Calculations on pyrochlore Gd2Zr2O7 with r²SCAN and HSE06 yield a high-frequency dielectric constant ε∞ of 4.19, an ionic dielectric constant of 35.0, a refraction index of 2.05, a Δn of 0.000, a sub-bandgap reflectance of 0.118 and an αel of 18.2 Å³ per formula unit. Calculations on NaCaAsO4 in Pnma, no. 62 with r²SCAN yield a high-frequency dielectric constant ε∞ of 2.67, an ionic dielectric constant of 3.53, a refraction index of 1.63, a Δn of 0.017, a sub-bandgap reflectance of 0.058 and an αel of 8.48 Å³ per formula unit. With HSE06, we obtain for Gd2CuO4 in Cmce a high-frequency dielectric constant ε∞ of 4.66, a refraction index of 2.16, a Δn of 0.257, a sub-bandgap reflectance of 0.135 and an αel of 11.8 Å³ per formula unit. In the lab, Gd2CuO4 (I4/mmm) shows an electronic permittivity of 5.9 (single crystal, in the basal plane, 300 K, infrared reflectance). With r²SCAN, we obtain for α-HC(NH2)2SnI3 in Amm2 (remark: has imaginary modes) a high-frequency dielectric constant ε∞ of 6.44, a refraction index of 2.54, a Δn of 0.120, a sub-bandgap reflectance of 0.189, an αel of 39.6 Å³ per formula unit and a highest longitudinal-optic (LO) polar mode frequency of 3633 cm^-1. When HC(NH2)2SnI3 (Amm2) is measured, the electronic permittivity is 8 (film, doped, Drude-Lorentz fit of mid-infrared reflectance near 1710 cm-1). Calculations on Hf2TiSiO8 in I-4, no. 82 with r²SCAN yield a high-frequency dielectric constant ε∞ of 4.72, a lowest optic-mode frequency ω_opt,min of 131 cm^-1, a highest zone-centre vibrational frequency including the LO shift of 955 cm^-1, a highest principal index of refraction of 2.21 and a largest principal Born effective charge of Hf of 5.91 e. Calculations on Sr4CoRe2O12 in R-3m, no. 166 with r²SCAN+U and HSE06 (remark: has imaginary modes) yield a high-frequency dielectric constant ε∞ of 4.67, a refraction index of 2.16, a Δn of 0.027, a sub-bandgap reflectance of 0.135, an αel of 31.2 Å³ per formula unit and a highest longitudinal-optic (LO) polar mode frequency of 863 cm^-1. With HSE06, we obtain for SrGaAlTe4 in P4/nbm a high-frequency dielectric constant ε∞ of 7.11, a refraction index of 2.67, a Δn of 0.322, a sub-bandgap reflectance of 0.207 and an αel of 36.7 Å³ per formula unit. With r²SCAN and PBEsol+U, we obtain for MgMn5Se6 in C2/m, no. 12 a high-frequency dielectric constant ε∞ of 8.76, an ionic dielectric constant of 15.8, a refraction index of 2.96, a Δn of 0.015, a sub-bandgap reflectance of 0.245 and an αel of 41.5 Å³ per formula unit. Calculations on Be15CrO16 in P-4m2 with PBEsol+U, on the structure from r²SCAN+U yield a high-frequency dielectric constant ε∞ of 3.50. With HSE06, we obtain for Lu3AlO6 in R-3, no. 148 a high-frequency dielectric constant ε∞ of 3.53, a refraction index of 1.88, a Δn of 0.017, a sub-bandgap reflectance of 0.093 and an αel of 13.5 Å³ per formula unit. With r²SCAN, we obtain for Ca2V2O7 in P-1, no. 2 a high-frequency dielectric constant ε∞ of 3.78, a frequency of the lowest-lying optic mode at the zone centre of 63 cm^-1 and a highest zone-centre vibrational frequency including the LO shift of 992 cm^-1. Calculations on Na4CaFe3(PO4)4 in P-1, no. 2 with HSE06, on the structure from r²SCAN+U yield a high-frequency dielectric constant ε∞ of 2.77. With r²SCAN, we obtain for Be3(AsO4)2·2H2O in C2/c, no. 15 a high-frequency dielectric constant ε∞ of 2.62, an ionic dielectric constant of 3.42, a refraction index of 1.62, a Δn of 0.013, a sub-bandgap reflectance of 0.056 and an αel of 15.7 Å³ per formula unit. With HSE06, we obtain for Mg4ZnSe5 in R3m, no. 160 a high-frequency dielectric constant ε∞ of 4.57, a refraction index of 2.14, a Δn of 0.024, a sub-bandgap reflectance of 0.132 and an αel of 32.8 Å³ per formula unit. With r²SCAN and r²SCAN+rVV10, we obtain for AgAsSe3F6 in C2/m, no. 12 a high-frequency dielectric constant ε∞ of 3.63, an ionic dielectric constant of 3.55, a refraction index of 1.90, a Δn of 0.218, a sub-bandgap reflectance of 0.097 and an αel of 20.5 Å³ per formula unit. Calculations on CmCl3 in P63/m, no. 176 with HSE06 yield a high-frequency dielectric constant ε∞ of 3.64, a refraction index of 1.91, a Δn of 0.090, a sub-bandgap reflectance of 0.097 and an αel of 11.3 Å³ per formula unit.